Calculated properties

Q: What does r2SCAN+U give for BaFeTeO6 (#149)?
A: The local magnetic moment on Fe is 3.41 Bohr magnetons.

Task: estimate the r2SCAN with spin–orbit coupling result for holes in the valence band of PbSn3Te4 (#65) (remark: The undoped crystal's own electrons and holes change the coefficient by 10 μV/K or more up to 10¹⁸ per cm³ at 300 K, up to 10¹⁹ at 600 K and up to 10²⁰ at 900 K, and the second set's often at heavier doping and lower temperature too. Those values hang on the gap, and on giving electrons and holes the same relaxation time. r2SCAN usually makes a gap too narrow. HSE06 gives these bands a gap of 0.05 eV).
Answer: maximum S²σ/τ at room temperature 53 ×10¹⁰ W/(m K² s), maximum S²σ/τ at 600 K 110 ×10¹⁰ W/(m K² s) and maximum S²σ/τ at 900 K 150 ×10¹⁰ W/(m K² s)

Task: estimate the HSE06 with spin–orbit coupling result for an In0.4375Ga0.5625As0.5Sb0.5/In0.1875Al0.8125As0.125Sb0.875 heterostructure, pseudomorphic on InAs(001).
Answer: conduction band offset of the second layer with respect to the first layer 0.937 eV, valence band offset of the first layer with respect to the second layer 0.102 eV, computed Eg(first layer) 0.334 eV and computed Eg(second layer) 1.37 eV

Task: estimate the hybrid DFT (HSE06) result for Mo on the Sn site (Mo_Sn) in LiNbO3-type zinc metastannate (#161) (site fraction 1/8).
Answer: computed largest energy gap near the Fermi level 1.996 eV, computed gap between the highest occupied and lowest unoccupied levels 1.341 eV, net spin magnetic moment per cell 2 Bohr magnetons and maximum local spin moment 1.685 Bohr magnetons
Experiment gives undoped ZnSnO3 (R3c) a band gap of 3.4 eV.

Task: estimate the HSE06 with spin–orbit coupling result for holes in the valence band of double perovskite LiBa2ReO6 (#225).
Answer: maximum S²σ/τ at room temperature 37 ×10¹⁰ W/(m K² s), maximum S²σ/τ at 600 K 59 ×10¹⁰ W/(m K² s) and maximum S²σ/τ at 900 K 66 ×10¹⁰ W/(m K² s)

Task: estimate the r2SCAN+rVV10 with HSE06 band edges result for TlI (111) [Cmcm] on Sr4As2O (001) [I4/mmm].
Answer: valence band offset of the film with respect to the substrate -1.19 eV

Q: What does DFT (r2SCAN) give for Zn8O2(BO3)3(OH)3 (#155)?
A: The computed Eg is 3.03 eV.

Task: estimate the DFT (r2SCAN) result for RbVO2(SeO4)·3H2O (P21).
Answer: 44 component of the elastic stiffness tensor in Voigt notation 12.8 GPa, 55 component of the elastic stiffness tensor in Voigt notation 16.1 GPa, 66 component of the elastic stiffness tensor in Voigt notation 15.7 GPa, 15 component of the elastic stiffness tensor in Voigt notation -5.7 GPa, 25 component of the elastic stiffness tensor in Voigt notation -2.1 GPa and 35 component of the elastic stiffness tensor in Voigt notation 3.6 GPa

Q: What does DFT (r2SCAN) give for Y2ScRhGa3Si2 (#38)?
A: The principal component of the electric field gradient at the rhodium site is 4.35 ×10²¹ V/m², the asymmetry parameter of the electric field gradient at Rh is 0.82, the principal component of the electric field gradient at the silicon site is -3.82 ×10²¹ V/m² and the asymmetry parameter of the electric field gradient at Si is 0.21.

Task: estimate the r2SCAN+rVV10 result for TaV3Se8 (#187).
Answer: avg. Bader vol. (Ta) 13.6 Å3, avg. Bader vol. (V) 10.0 Å3 and avg. Bader vol. (Se) 26.0 Å3

Q: What does DFT (r2SCAN) give for a (0 1 0)-oriented surface of alpha-iron tetraphosphide (#14) (half a layer of Fe termination above 2 P, 2 P and Fe, from the bulk band edges)?
A: The surface ionization energy is 5.39 eV.

Q: What does DFT-LDA give for 1T-palladium diselenide (#164) (remark: without LO-TO splitting)?
A: The highest Γ-point phonon frequency is 232 cm⁻¹.
Experimentally, PdSe2 (orthorhombic puckered pentagonal layered, Pbca) has a highest zone-centre phonon of 271.5 cm⁻¹ (300 K, Raman).